Compound & Space group & Case & Theory & Remark & Result & experiment \\
\hline
orthorhombic AgRhTiS4 & Imma & - & DFT-r2SCAN & - & density 4.83 g cm⁻³; energy relative to competing phases 21 meV per atom; energy of cohesion 4.43 eV atom⁻¹ & - \\
Al18Ga14In4N36 doped with beryllium & - & - & VASP (PBE+U) & - & defect level above the VBM 0.8041 eV; hole capture barrier 0.00102 eV; log₁₀ Cp -4.87 cm³/s; temperature of the DLTS peak 326 K & - \\
GaAlTe3 & Cc & - & DFT-r2SCAN & - & density 4.92 g cm⁻³; energy relative to competing phases 7 meV per atom; energy of cohesion 3.12 eV atom⁻¹ & - \\
monoclinic KAsH2 & C2 & - & DFT-PBEsol & - & E_form -0.22 eV atom⁻¹ & - \\
trigonal Na8Li25F33 & P-3m1 & - & r2SCAN+rVV10 & - & calculated energy band gap 8.68 eV & - \\
monoclinic RbLiY2O4 & P2/m & - & DFT-r2SCAN & - & magnetization M 0.00 μB per atom & - \\
monoclinic AgNO3·H2O & C2 & - & DFT-r2SCAN & - & CBM effective mass 1.18 m_0 & - \\
Janus SnSeS & - & - & r2SCAN+rVV10 & - & calculated smallest direct gap 1.73 eV & - \\
hexagonal Ti5In3Ga & P63/mcm & - & DFT-PBE & - & maximum magnetic moment on an individual atom 0.40 μB; Js 0.00 T; absolute DOS spin polarization at EF 0.0 %; energy change from FM to the most stable non-FM ordering -9 meV per magnetic atom & - \\
orthorhombic HgZn2F6 & Pnma & - & r2SCAN+rVV10, averaged at 300 K & - & mean hole effective mass mh* 3.25 m_0 & - \\
rhombohedral Ca2ScAsO6 & R-3 & - & r2SCAN, harmonic & - & r2SCAN frequency of the lowest optical mode at Γ (negative values denote imaginary frequencies) 65 cm^-1; max. phonon frequency at q = 0 (r2SCAN, without NAC) 805 cm^-1; minimum r2SCAN phonon frequency at cell-doubling zone-boundary points (negative if imaginary) 79 cm^-1; r²SCAN minimum phonon frequency (negative if imaginary, otherwise set to 0) 0 cm^-1; r²SCAN maximum phonon frequency ω_max 805 cm^-1; phonon DOS centroid (r2SCAN) 364 cm^-1 & - \\
tetragonal MgZnGeSe4 & I-4 & - & r2SCAN+rVV10 & - & E_form -0.76 eV atom⁻¹ & - \\
rhombohedral PtCoO2 & R-3m & (0001) plane strained biaxially by +1.5% & DFT-r2SCAN & doubtful & ρλ along the c-axis 32290 10⁻¹⁶ Ω m² & - \\
hexagonal CsBiCoO4 & P63 & - & r2SCAN+U & - & density 5.24 g cm⁻³ & - \\
Ba2PCl & R-3m & - & DFT-PBEsol & - & lowest optical-branch frequency at the BZ center (negative for an imaginary mode) 74.76 cm^-1 & - \\
wurtzite ZnS & P63mc & started as wurtzite & DFT (LDA) & - & V/N 18.6 Å3/atom & volume = 19.81 Å³/atom (diffraction) \\
triclinic UV2O6 & P-1 & - & r2SCAN+U & - & V/N 11.5 Å3/atom & - \\
monoclinic CaNiSi2O6 & C2/c & - & r2SCAN+U & - & shear modulus μ 69.6 GPa; elastic modulus (E) 176 GPa & - \\
tetragonal Fr2PoI4Br2 & I4/mmm & - & DFT-r2SCAN & - & magnetization M 0.00 μB per atom & - \\
wurtzite MgS & - & - & DFT-r2SCAN & - & hydrostatic piezoelectric coefficient dh 1.3 pC/N; minimum principal piezoelectric strain coefficient for a field along the polar axis -5.7 pC/N; maximum shear piezoelectric coefficient 16.1 pC/N; k²_max (thickness-shear mode) 9.5 % & - \\
hexagonal GdIrBeH2 & P63/mmc & - & DFT-r2SCAN & - & E_form -0.61 eV atom⁻¹ & - \\
orthorhombic Li2AgNbO4 & Pmn21 & - & DFT-r2SCAN & - & calculated smallest direct gap 3.14 eV & - \\
orthorhombic ZnBe2MoN4 & Pmn21 & - & DFT-HSE06 & - & calculated energy band gap 3.53 eV & - \\
trigonal GaAlN2 & P3m1 & - & DFT-PBE & - & shear modulus μ 111 GPa; elastic modulus (E) 278 GPa & - \\